{"compound": "MgGa2SiO6", "space_group": "#146", "method": "EV93", "mean high-frequency relative permittivity": 3.588, "zero-frequency electronic refractive index (directional average)": 1.894, "birefringence Δn (ne − no)": -0.022}
{"compound": "SnGe4O9", "space_group": "#5", "method": "DFT (r2SCAN)", "main component Vzz of the EFG tensor at Sn [×10²¹ V/m²]": -16.2, "Sn quadrupolar asymmetry parameter ηQ": 0.38}
{"compound": "SrCaBN2Cl", "space_group": "#62", "method": "an estimate of Ce³⁺'s light (PBEsol ΔSCF and a learned potential's force constants, scaled to measurement)", "estimated Eem (Ce³⁺, 5d→4f) [eV]": 2.46}
{"compound": "Y2Zn2GeSi", "space_group": "#59", "method": "DFT (r2SCAN)", "Y 4d electron count per atom (filled states)": 2.3, "mean energy of the filled yttrium 4d states measured from the Fermi level [eV]": -2.21, "Zn 3d electron count per atom (filled states)": 9.9, "mean energy of the filled zinc 3d states measured from the Fermi level [eV]": -7.80, "Ge 4s electron count per atom (filled states)": 1.4, "mean energy of the filled germanium 4s states measured from the Fermi level [eV]": -9.20}
{"compound": "Mg3TeSe2", "space_group": "Cmcm", "method": "hybrid DFT (HSE06)", "theoretical band gap [eV]": 2.66}
{"compound": "Ti2MoB", "space_group": "#63", "method": "DFT (r2SCAN)", "ρ [g/cc]": 6.30, "energy above the lowest-energy combination of other phases [meV/atom]": 74, "cohesion energy [eV per atom]": 5.73, "DOS at EF [per eV per atom]": 0.83}
{"compound": "YAuO", "space_group": "#129", "system": "(100) surface plane, film 3.8 angstroms in thickness", "method": "HISS+SOC", "theoretical smallest valence-to-conduction band gap at the same k-point [eV]": 2.734}
{"compound": "LaRhPtGa2", "space_group": "#129", "method": "DFT (r2SCAN)", "CIELAB lightness L*": 76, "CIELAB a* (+ red, − green)": -1, "CIELAB b*": -3, "C* value in CIELAB color space": 3}